Computed values

With r2SCAN meta-GGA, we obtain for Ca$_{3}$F$_{4}$Mn$_{2}$N$_{2}$ (Immm, no. 71) a computed E$_{g}$ of 0.95 eV.
Calculations on AlSiYZn (Pmm2, no. 25) with r2SCAN meta-GGA yield a D$_{calc}$ of 4.48 g cm⁻³, an E$_{coh}$ per atom of 3.83 eV atom⁻¹ and a density of states at the Fermi energy of 0.416 per eV per atom.
Calculations on ZnTe doped to 10^19.5 cm⁻³ with lithium and grown at 1000 °C with the anion chemical potential a fraction 0.31 of the way from the anion-poor to the anion-rich limit with VASP (PBEsol) yield a log10 of the hole concentration in cm⁻³ of 19.40, an acceptor level E$_{A}$ of 0.0447 eV, a log₁₀ solid solubility (cm⁻³) of 21.09 and a thermodynamic supersaturation of -0.336 eV.
Calculations on C$_{4}$Si$_{3}$Ti (P$\bar{4}$m2, no. 115) (+2% (001) biaxial strain) with DFT-LDA yield an electron band mass of 0.39 m₀.
Calculations on ilmenite-type MgSnO3 (R-3) with PET-OMAD-S (machine-learned potential) yield a V/N of 11.3 Å^3/atom.
With r2SCAN+D4, we obtain for AgHgNO3 (Cm) a D$_{calc}$ of 6.86 g cm⁻³.
Calculations on N$_{2}$TaW (P3m1, no. 156) with GGA-PBEsol yield a V/N of 12.2 Å^3/atom.
Calculations on Al$_{5}$Ga$_{2}$InN$_{8}$ (Cm, no. 8) with PET-OMAD-S (machine-learned potential) yield a V/N of 11.3 Å^3/atom.
With PBEsol, for the best-conducting or the mean polarisation, we obtain for Al$_{2}$Cu$_{4}$Ni (R$\bar{3}$m, no. 166) (wavelength: 800, thickness: 10) (remark: above a zero of ε1 at 2.46 eV that is too damped to count) an energy of the lowest-lying plasmon mode for the most conducting or the mean polarization of 16.12 eV.
Calculations on KTlO2 (R-3m) with r2SCAN meta-GGA yield a mean refractive index change per unit pressure of -5.03 10⁻³ per GPa, a largest stress-optical coefficient of 28.55 per TPa and a max. AOFM for longitudinal acoustic waves of 19 10⁻¹⁵ s³/kg.
With GGA-PBEsol, we obtain for CaIrSb (F-43m) (wavelength: 633, thickness: 10) a lowest principal plasma energy of 4.90 eV, an intermediate-to-maximum principal plasma frequency ratio of 1, an optical reflectivity at a wavelength of 633 nm of 42 %, a localized surface plasmon resonance quality factor −ε$_{1}$/ε$_{2}$ at 633 nm of 0.00, a CIE L* of 71 and a color coordinate a* of -6.
With rVV10, we obtain for B2 CuSc an electronic DOS in a window of about ±0.2 eV centered on the Fermi energy of 0.716 states/eV per atom, an average v$_{F}$ of 4.663 10⁵ m/s, a direction-averaged Drude plasma frequency of 5.016 eV and a mean ρ$_{0}$ × λ over crystal directions of 9.923 10⁻¹⁶ Ω m².
With GGA-PBEsol, we obtain for a Cu$_{i}$ (q = 0) center in α-CsF$_{2}$H (I4/mcm, no. 140) (supercell of 32 atoms) a computed width of the largest electronic gap close to E$_{F}$ of 2.298 eV.
With r2SCAN+rVV10, we obtain for AgILi$_{4}$ (R$\bar{3}$m, no. 166) a D$_{calc}$ of 3.55 g cm⁻³, a signed distance to the hull of all other phases (positive above) of 72 meV atom⁻¹, an E$_{coh}$ per atom of 2.29 eV atom⁻¹ and a density of states at the Fermi energy of 0.27 per eV per atom.
Calculations on Lu2TcO5 (C2/m) with r2SCAN meta-GGA yield a maximum local magnetic moment of 1.22 μB, a magnetization of 0.00 T and a magnetic energy difference ΔE = E$_{other}$ − E$_{FM}$ (lowest-energy other order) of -244.5 meV per magnetic atom.
With G0W0 from r2SCAN, we obtain for BrIrSe$_{2}$ (Pca2$_{1}$, no. 29) (start: r²SCAN) a minimum direct G0W0 band gap (r2SCAN starting point) of 1.96 eV and a difference between the direct and fundamental band gaps (G0W0 from r2SCAN) of 0.07 eV.
Calculations on GeLiNiRh (F$\bar{4}$3m, no. 216) with phonons alone in r2SCAN, at 300 K yield a r2SCAN electron mean free path at 300 K of 18.6 nm.
With GGA-PBE, we obtain for Ni$_{3}$PTa$_{4}$ (I4/mcm, no. 140) a D$_{calc}$ of 13.27 g cm⁻³, a signed distance to the hull of all other phases (positive above) of 217 meV atom⁻¹, an E$_{coh}$ per atom of 6.56 eV atom⁻¹ and a density of states at the Fermi energy of 0.76 per eV per atom.
With r2SCAN meta-GGA, we obtain for Mn2NiGaSn (P-6m2) a total magnetic moment per atom of 1.55 μB per atom.
Experimentally, AlTi3 (P63/mmc) has a volume of 16.72 Å³/atom (300 K, diffraction). With r2SCAN meta-GGA, we obtain for alpha2-AlTi$_{3}$ a V/N of 16.6 Å^3/atom.
With GGA-PBE, we obtain for the ClSi–Si(PH$_{2}$) dimer structure (ε = +1%) a sum of the strain and steric energies of -0.02 eV per dimer.
With r2SCAN meta-GGA, we obtain for cryolite-type F$_{6}$LuNa$_{3}$ a D$_{calc}$ of 4.33 g cm⁻³, a signed distance to the hull of all other phases (positive above) of 42 meV atom⁻¹ and an E$_{coh}$ per atom of 4.79 eV atom⁻¹.
With PW91, we obtain for TiNbCN (P4/mmm) an electronic DOS in a window of about ±0.2 eV centered on the Fermi energy of 0.365 states/eV per atom and an average v$_{F}$ of 7.491 10⁵ m/s.
Experimentally, KTaO3 (phase not stated) has an electron mass of 0.8 m_e (n-type, slightly oxygen-deficient, from transport, transport measurements). With GGA-PBE, we obtain for KTaO3 (R-3) an electron band mass of 2.91 m₀.